Computed values

ordered Ba₂AuAs₀.₅P₀.₅ [P2/m, no. 10]; PET-MAD-S 1.6 (machine-learned potential); bulk modulus B0: 33 GPa
Al5 Co5 Ga1 [Imm2, no. 44]; MACE-MPA-0 (machine-learned potential); bulk modulus B0: 164 GPa
Cd2 Se2 Si1 Te2 [C2, no. 5]; r2SCAN+rVV10; bulk modulus B0: 35 GPa
Ca2MgPd2 [Immm]; DFT-r2SCAN; bulk modulus B0: 59 GPa
Ca2 Rh3 Sb1 [R3̄m, no. 166]; DFT-r2SCAN; bulk modulus B0: 118 GPa
Al1 Ca1 Zn1 [Imma, no. 74]; PET-OMAD-S (machine-learned potential); bulk modulus B0: 52 GPa
As1 Mg1 Sb1 Sr2 [Cmc2₁, no. 36]; r2SCAN+rVV10; bulk modulus B0: 41 GPa
ScZr3C [Pm-3m]; DFT (LDA); bulk modulus B0: 131 GPa
N1 P3 S3 Y8 [R3̄m, no. 166]; DFT-r2SCAN; bulk modulus B0: 90 GPa
CsCl-type iron monoaluminide; PBE+D3; bulk modulus B0: 190 GPa; vs observed: bulk modulus = 152 GPa
Pt5 Rh3 [I4̄m2, no. 119]; DFT-r2SCAN; bulk modulus B0: 236 GPa
Cs2 F3 Hf1 O9 Ta3 [P2₁3, no. 198]; DFT-r2SCAN; bulk modulus B0: 92 GPa